{"formula": "zincite (ZnO)", "case": "-0.5% strain applied along the [1-100] axis", "experiment": "unstrained ZnO (P63mc): band gap = 3.2 eV (300 K)", "xc": "GGA-PBEsol", "calculated lowest direct band-gap energy E_dir [eV]": 0.693}
{"formula": "triclinic RbCu₂HfCl₈", "sg": "P-1", "xc": "r2SCAN+U+rVV10", "absolute value of the nuclear quadrupole coupling constant of copper [MHz]": 35.5, "highest nuclear quadrupole resonance frequency of copper [MHz]": 18.3, "electric field gradient V_zz at Hf [×10²¹ V/m²]": -18.4, "electric field gradient asymmetry η at the hafnium nucleus": 0.23, "absolute value of the nuclear quadrupole coupling constant of hafnium [MHz]": 1498, "highest nuclear quadrupole resonance frequency of hafnium [MHz]": 319}
{"formula": "rhombohedral Cs₂Ti(IO₃)₆", "sg": "R-3", "experiment": "volume = 16.96 Å³/atom (296 K, diffraction)", "xc": "r²SCAN", "mean atomic volume [A^3/atom]": 17.2}
{"formula": "hexagonal Ti₅Ge₃", "sg": "P6₃/mcm", "experiment": "formation enthalpy = -558.4 kJ/mol (powder, 298 K, Knudsen effusion mass spectrometry)", "xc": "r²SCAN", "enthalpy of formation [eV atom⁻¹]": -0.75}
{"formula": "MnNi2Rh5", "sg": "I4/mmm", "xc": "r²SCAN", "shear modulus of elasticity [GPa]": 113, "elastic modulus [GPa]": 291, "Poisson's coefficient ν": 0.28, "crystal density [g/cm^3]": 10.9, "bulk modulus of elasticity [GPa]": 224, "universal anisotropy": 0.57}
{"formula": "Sc7SbS5", "sg": "Cmcm", "xc": "r²SCAN", "Fermi-level DOS including spin-orbit effects [per eV per atom]": 0.64}
{"formula": "triclinic C₂₆H₁₆N₈O₄", "sg": "P-1", "xc": "r2SCAN+rVV10", "E(VB) − E(VB−1) [eV]": 0.00}
{"formula": "B1 HfC", "case": "ε_biax = +3% in the (111) plane", "xc": "HSE", "remark": "without LO-TO splitting", "highest phonon wavenumber at q = 0 (without LO–TO splitting) [cm^-1]": 387}
{"formula": "tetragonal CuPN₂", "sg": "I-42d", "case": "tin substitutional on copper, 1 out of 8", "xc": "WC", "remark": "doubtful: it includes the strain energy of another functional's geometry", "substitution energy E_sub [eV]": 4.66}
{"formula": "tetragonal ordered ZnSn₀.₅Si₀.₅P₂", "sg": "I-4", "case": "lithium substitutional on zinc, multiplicity 2, Wyckoff letter c, fractional position 0, 0.5, 0.25", "xc": "HSE", "acceptor ionization energy (0/−) [eV]": 0.04, "E_c − ε(0/−) [eV]": 1.91}
{"formula": "CaMoB3", "sg": "P21/m", "case": "neutral Ca vacancy, Ca-rich", "xc": "r²SCAN", "ΔE_f without atomic relaxation [eV]": 2.53, "change in net magnetisation [Bohr magnetons]": 0.0}
{"formula": "monoclinic ordered TiTe₀.₅S₁.₅", "sg": "Pm", "xc": "r2SCAN+rVV10", "enthalpy of formation [eV atom⁻¹]": -1.35}
{"formula": "diamond-cubic Ge", "sg": "Fd-3m", "experiment": "shear modulus = 54.5 GPa (isotropic aggregate from single-crystal data), Young's modulus = 131.6 GPa (isotropic aggregate from single-crystal data)", "xc": "r²SCAN", "shear modulus of elasticity [GPa]": 55, "elastic modulus [GPa]": 132}
{"formula": "rhombohedral La₂MgVO₆ (0001)", "sg": "R-3", "case": "top layer a half-occupied layer of Mg, then LaO₃", "xc": "r2SCAN+U", "E_SS − E_V (filled surface states) [eV]": 0.15, "direction-averaged surface stress (tensile positive) [N/m]": -0.2}
{"formula": "La6GaTe5", "sg": "C2/m", "xc": "r2SCAN+rVV10", "avg. Bader charge (La) [e]": 1.50, "avg. Bader charge (Ga) [e]": -1.95, "avg. Bader charge (Te) [e]": -1.41}
{"formula": "tetragonal YInWO₆", "sg": "P4₂nm", "case": "CB electrons", "xc": "r2SCAN with spin–orbit coupling", "Seebeck coefficient S at T = 600 K and doping concentration 1e+18 cm⁻³ [μV/K]": -733, "Seebeck coefficient S at T = 600 K and doping concentration 1e+19 cm⁻³ [μV/K]": -535, "Seebeck coefficient S at T = 600 K and doping concentration 1e+20 cm⁻³ [μV/K]": -337, "Seebeck coefficient S at T = 600 K and doping concentration 1e+21 cm⁻³ [μV/K]": -142}
{"formula": "NbCuIn2", "sg": "P4/mmm", "xc": "r²SCAN", "imaginary dielectric function ε_2 (interband only) at 0.5 eV": 18, "imaginary dielectric function ε_2 (interband only) at 0.75 eV": 12, "imaginary dielectric function ε_2 (interband only) at 1 eV": 11, "imaginary dielectric function ε_2 (interband only) at 1.25 eV": 11, "imaginary dielectric function ε_2 (interband only) at 1.5 eV": 15, "imaginary dielectric function ε_2 (interband only) at 2 eV": 16}
{"formula": "cubic La₁₂Ni₆Sn", "sg": "Im-3", "xc": "r²SCAN", "electric field gradient V_zz at La [×10²¹ V/m²]": -5.44, "electric field gradient asymmetry η at the lanthanum nucleus": 0.70, "absolute value of the nuclear quadrupole coupling constant of lanthanum [MHz]": 27.1, "highest nuclear quadrupole resonance frequency of lanthanum [MHz]": 5.50, "electric field gradient V_zz at Ni [×10²¹ V/m²]": 6.98, "electric field gradient asymmetry η at the nickel nucleus": 0.50}
{"formula": "cubic Sr₃BiN", "sg": "Pm-3m", "experiment": "band gap = 0.89 eV (powder, diffuse reflectance)", "xc": "GW (G₀W₀@r2SCAN)", "calculated E_gap [eV]": 1.09}
{"formula": "hexagonal Co₆Sn₅B₂", "sg": "P-62m", "xc": "r²SCAN", "incompressibility [GPa]": 159}
{"formula": "orthorhombic SnVGe₂", "sg": "Pmc2₁", "case": "cell parameters taken from SnSiGe₂", "xc": "PBEsol+DMFT", "maximum PM-phase persistent d-shell moment [Bohr magnetons]": 1.233, "largest instantaneous d-electron local moment [Bohr magnetons]": 2.285, "quasiparticle mass enhancement": 1.939}
{"formula": "tetragonal Cs₂CdSnSe₄", "sg": "I-42m", "xc": "r2SCAN+rVV10", "avg. Bader charge (Cs) [e]": 0.78, "avg. Bader charge (Cd) [e]": 0.79, "avg. Bader charge (Sn) [e]": 1.27, "avg. Bader charge (Se) [e]": -0.90}
{"formula": "GeAsSe", "sg": "C2/m", "case": "at 600 K", "xc": "r2SCAN+rVV10", "median speed of heat-carrying phonons along the highest-κ direction [km s⁻¹]": 2.0, "τ_median of heat carriers along the axis of largest κ [ps]": 5.6}
{"formula": "monoclinic Sr₂Hf₃O₈", "sg": "C2/m", "case": "native hafnium interstitial", "xc": "DD-RSH-CAM", "ε(4+/3+) − E_v [eV]": 5.19, "E_c − ε(4+/3+) [eV]": 2.45, "ε(+/0) − E_v [eV]": 6.44, "donor ionization energy (+/0) [eV]": 1.20, "acceptor ionization energy (0/−) [eV]": 6.44, "E_c − ε(0/−) [eV]": 1.20}
{"formula": "rhombohedral Cu₆Hg₃As₄S₁₂", "sg": "R3", "xc": "r²SCAN", "Cu 3d PDOS per atom integrated over occupied states": 9.7, "mean energy of the filled copper 3d states measured from the valence band edge [eV]": -2.15, "Hg 5d PDOS per atom integrated over occupied states": 9.9, "mean energy of the filled mercury 5d states measured from the valence band edge [eV]": -7.57, "As 4s PDOS per atom integrated over occupied states": 1.8, "mean energy of the filled arsenic 4s states measured from the valence band edge [eV]": -11.33}
{"formula": "YPd2Ga2", "sg": "I4/mmm", "xc": "r²SCAN", "N_4d(E_F) of Y in states/(eV·Y atom)": 0.98, "N_4d(E_F) of Pd in states/(eV·Pd atom)": 0.44, "N_4s(E_F) of Ga in states/(eV·Ga atom)": 0.038, "N_4p(E_F) of Ga in states/(eV·Ga atom)": 0.55}
{"formula": "pyrite-type RuSe₂", "experiment": "volume = 17.42 Å³/atom (diffraction)", "xc": "optB86b-vdW", "mean atomic volume [A^3/atom]": 17.8}
{"formula": "tetragonal NaY₄Co₅C₅", "sg": "P4₂/m", "case": "double counting: fixed, bands: r2scan, kelvin: 600", "xc": "r2SCAN+DMFT at 600 K with a fixed double counting", "DMFT magnetic-ion character of the band-edge states (lesser of the two edge values, 0 if there is no gap or a broad band defines it) [%]": 0.00}
{"formula": "hexagonal Ti₄AsN₂S", "sg": "P-6m2", "xc": "r²SCAN", "elastic modulus c11 [GPa]": 337, "elastic modulus c12 [GPa]": 103, "elastic modulus c13 [GPa]": 122, "elastic modulus c33 [GPa]": 365, "elastic modulus c44 [GPa]": 151}
{"formula": "monoclinic K₂Li₂ZrO₄", "sg": "C2/m", "xc": "r²SCAN", "average electron effective mass [m_e]": 1.20}
{"formula": "hexagonal CaNi₃B₂", "sg": "P6₄22", "xc": "r²SCAN", "enthalpy of formation [eV atom⁻¹]": -0.36}
{"formula": "tetragonal AgH₄MoNSe₄", "sg": "I-4", "xc": "PET-OMAD-S+D3(BJ) (machine-learned potential)", "mean atomic volume [A^3/atom]": 16.1}